formula  symmetry  system  method  remark  mean atomic volume [Å³/atom]  measured
monoclinic La4IrAu  No. 11  -  DFT-r2SCAN  -  30.6  -
FeBON  P4/nmm  -  DFT-r2SCAN  -  8.3  -
TiCoPdGa  F-43m  -  DFT-r2SCAN  -  13.9  -
Ca2ZnGe2O7  P-421m  -  DFT-HSE06  -  13.8  volume = 13.66 Å³/atom (diffraction)
Zr2CrNiIr2Al2  P-4m2  -  DFT-r2SCAN  -  15.6  -
orthorhombic BeZn3SeTe3  No. 38  -  r²SCAN+D4  -  25.2  -
monoclinic K5Pt2H2S4O12ICl4  No. 8  -  DFT-r2SCAN  -  19.9  -
monoclinic NaTlRuBr6  No. 5  -  r²SCAN+rVV10  -  31.6  -
α-magnesium orthosilicate  -  -  r²SCAN0  -  10.1  volume = 10.33 Å³/atom (298 K, diffraction)
triclinic Ni2BrCl3  No. 2  P-1 order with 43% unlike pairs  rVV10  doubtful: it relaxed to a cell whose proportions differ from the given one's by over 8%  21.8  -
cubic Co3InC  No. 221  -  r²SCAN+rVV10  doubtful: a missing or small moment may come from starting with too little spin, or none  10.8  -
monoclinic RbKCuAs  No. 11  -  DFT-PBEsol  -  28.5  -
cubic TaW7  No. 229  -  BEEF-vdW  -  16.4  -
triclinic NaP15  No. 2  -  r²SCAN+rVV10  -  21.4  -
Ir5Al4Si2  P-3m1  -  DFT-r2SCAN  -  13.9  -
monoclinic Ac5Np2S12  No. 12  -  r²SCAN+rVV10  -  29.5  -
monoclinic Na3InSb2  No. 14  -  r²SCAN+rVV10  -  28.1  volume = 28.38 Å³/atom (diffraction)
rhombohedral YCo4Sn3Sb9  No. 146  -  r²SCAN+rVV10  -  21.9  -
tetragonal Fe2Co4Zn2C  No. 139  -  DFT-r2SCAN  -  11.0  -
tetragonal CaLa2Te4  No. 122  -  r²SCAN+rVV10  -  32.1  -
NpSi2  C2/c  +2% biaxial strain in the (010) plane  DFT-PBEsol  -  18.2  -
hexagonal CoCuBi3  No. 186  -  DFT-r2SCAN  -  22.8  -
orthorhombic Cs3RbI4  No. 65  -  DFT-PBEsol  -  53.9  -
BaAgBi2  P4/nmm  -  r²SCAN+rVV10  -  32.0  -